First-principles data

Ti2CdC (space group P63/mmc) by r²SCAN => density 6.13 g/cm³, cohesive energy 5.14 eV/atom, states at Fermi level 0.46 per eV per atom
orthorhombic VBiSr₂O₆ (space group Cmc2₁) by r²SCAN => electronic permittivity 3.64, lowest optical vibration at Γ 66 cm⁻¹, highest vibration at Γ, with the longitudinal shift 875 cm⁻¹, mean frequency of the polar vibrations 142 cm⁻¹
B19 PtMo by GGA-PBEsol => density 16.25 g/cm³, mean distance to the nearest neighbour 2.718 Å, lattice constant a 4.455 Å, lattice constant b 2.718 Å, lattice constant c 4.913 Å, mean distance from the Pt site to its 12 nearest neighbours 2.761 Å [expt.: a = 4.475, b = 2.729, c = 4.914 Å (on the paper's own axes); PtMo (phase not stated): density = 15.7 g/cm³ (approximate)]
rhombohedral SnMn₃Zr₂ (space group R3̄m) by GGA-PBE => largest atomic moment 2.15 μB, magnetisation 0.16 T, size of the spin polarisation at Fermi level 11 %, lead of parallel spins over the best other order -73 meV per magnetic atom